Calculated properties

In the lab, unstrained HfO2 (phase not stated) shows a smallest direct gap of 5.9 eV. Within GW (G0W0 from LDA), tetragonal HfO$_2$ (+1.5% equibiaxial strain in (001), other strain components zero) is found to have a theoretical E$_g$ (direct) of 6.405 eV.
Measurements on CdS (sphalerite, F-43m) at ambient pressure find a band gap of 2.42 eV (298 K). hawleyite (CdS) (at a pressure of 2 GPa) was studied in SCAN, where its theoretical E$_g$ (direct) equals 1.525 eV.
Within r2SCAN0, PbTiO$_3$ (P4mm) (+1% (001) biaxial strain) is found to have a theoretical E$_g$ (direct) of 4.268 eV.
Within RPBE+D3+U, CaZnO$_2$ (P-4m2) (+0.75% (001) biaxial strain) is found to have a theoretical E$_g$ (direct) of 2.110 eV.
Measurements on ZnS (sphalerite, F-43m) at ambient pressure find a band gap of 3.6 eV (at Γ). Within DFT-PBEsol, zinc-blende ZnS (at a pressure of 6 GPa) is found to have a theoretical E$_g$ (direct) of 2.377 eV.
When bulk AlP (F-43m) is measured, the smallest direct gap is 3.62 eV. Within HSE06@PBE, the (110) surface of zinc-blende AlP (F-43m) (17.5 Å film) is found to have a theoretical E$_g$ (direct) of 2.326 eV.
KLaTe2 (R-3m) was studied in GW (G0W0 from PBEsol), where its theoretical E$_g$ (direct) equals 3.150 eV.
perovskite KZnF3 (Pm-3m) (at 12 GPa) was studied in PBE0@PBE, where its theoretical E$_g$ (direct) equals 9.699 eV.
When unstrained AlAs (zinc blende, F-43m) is measured, the smallest direct gap is 2.9 eV (photoresponse of surface barrier contact). Within DFT-r2SCAN, zinc-blende AlAs (uniaxial strain ε = +0.5% along [001]) is found to have a theoretical E$_g$ (direct) of 2.610 eV.
rock-salt MgS (Fm-3m) (at a pressure of 15 GPa) was studied in DFT-PBEsol, where its theoretical E$_g$ (direct) equals 4.944 eV.
As measured, In3AlP4 (alloy, P63mc) has a band gap of 2.05 eV (nanostructure, 300 K, cathodoluminescence). In$_3$AlP$_4$ (P3m1) was studied in DFT (LDA), where its theoretical E$_g$ (direct) equals 1.059 eV.
Within DFT (LDA), Al$_2$B$_3$N$_5$ (Cm) (-4.5% (001) biaxial strain) is found to have a theoretical E$_g$ (direct) of 2.587 eV.